DFT results

[DFT-HSE06] BaMnSn2Se4 (Cmcm): computed VBM–CBM gap = 0.93 eV
[DFT-HSE06] monoclinic W₂Ti₂Si₃Ge (Pm): computed VBM–CBM gap = 0.00 eV
[r2SCAN+rVV10] tetragonal Ga₂SbP (P4̄m2): maximum phonon frequency = 349 cm^-1, frequency of the uppermost LO branch as q → 0 = 345 cm^-1, centroid of the phonon DOS = 193 cm^-1, Debye temperature from the mean phonon frequency = 370 K, widest gap in the phonon density of states = 55 cm^-1, vibrational zero-point energy = 35.9 meV atom⁻¹
[DFT-HSE06] Mn2TeO6 (Pbcm): computed lowest direct bandgap = 1.95 eV, computed band gap with SOC = 1.66 eV
[DFT-r2SCAN] tetragonal Sr₂NiPdN (P4/mmm): ħω_p (intraband, unscreened) = 3.21 eV, minimum unscreened ħω_p over polarizations = 1.38 eV, lowest bulk plasmon energy = 4.45 eV, transparency bandwidth above the plasmon resonance = 0.00 eV, solar absorptance at zero transmittance = 51 %, luminous transmittance T_lum for a 10 nm thin film = 30 %
[DFT-r2SCAN] rhombohedral Na₃Y₃ZrS₈ (R3̄m): DOS effective mass m_d* of the conduction band = 0.83 m_e, effective density of states in the conduction band at 300 K = 1.9e+19 cm⁻³, gap to the next-higher conduction band = 0.11 eV, hole effective mass m_p* = 1.0 m_e, valence-band density-of-states effective mass = 2.5 m_e, effective density of states in the valence band at 300 K = 1e+20 cm⁻³
[DFT-r2SCAN] orthorhombic Ca₂BN₂F (Pnma), at 300 K: median v_g of heat-carrying phonons along the κ_max direction = 2.4 km s⁻¹, median relaxation time τ of the heat carriers in the direction of maximum thermal conductivity = 3.3 ps
[r2SCAN+rVV10] single-layer SnS in contact with Ag (111): work of adhesion W_adh for rigid separation = 0.835 J/m^2, interfacial spacing = 2.70 Å, work function Φ of the contact = 4.46 eV, vacuum level shift on adding the 2D layer = -0.436 eV
[r2SCAN + SOC] monoclinic Li₃BO₃ (P2₁/c), hole-type charge carriers: Seebeck coefficient at 600 K and a carrier concentration of 1e+18 cm⁻³ = 777 μV K⁻¹, Seebeck coefficient at 600 K and a carrier concentration of 1e+19 cm⁻³ = 579 μV K⁻¹, Seebeck coefficient at 600 K and a carrier concentration of 1e+20 cm⁻³ = 381 μV K⁻¹, Seebeck coefficient at 600 K and a carrier concentration of 1e+21 cm⁻³ = 186 μV K⁻¹
[DFT-HSE06] orthorhombic AgGaTeSe (I2₁2₁2₁): high-frequency relative permittivity = 7.86, n = 2.80, Δn = 0.021, optical reflectivity at photon energies below E_g = 0.225, electronic polarisability = 18.1 Å³ per formula unit
[DSH] fergusonite LaNbO₄ (C2/c), +2.25% shear strain between [100] and [010]: computed VBM–CBM gap = 6.71 eV [measured: unstrained LaNbO4 (monoclinic fergusonite, C2/c): band gap = 4.35 eV (powder, UV-vis diffuse reflectance)]
[DFT-r2SCAN] tetragonal Ni₂AuGa (P4/mmm), +2.4% biaxial strain in the (001) plane: lowest ω_opt(Γ) (< 0 if imaginary) = 85.80 cm^-1